PBEsol ΔSCF, scaled to measurement gives monoclinic Al2CaSr2N4 in C2/c, #15 an estimated lowest 4f→5d absorption energy of Ce³⁺ of 1.96 eV.

r2SCAN+U ΔSCF, scaled to measurement gives rhombohedral YLu3O6 in R-3, #148 an estimated lowest 4f→5d absorption energy of Ce³⁺ of 2.46 eV.

PBEsol ΔSCF, scaled to measurement gives monoclinic TaCa2Rb3O6 in C2/m, #12 an estimated lowest 4f→5d absorption energy of Ce³⁺ of 2.32 eV.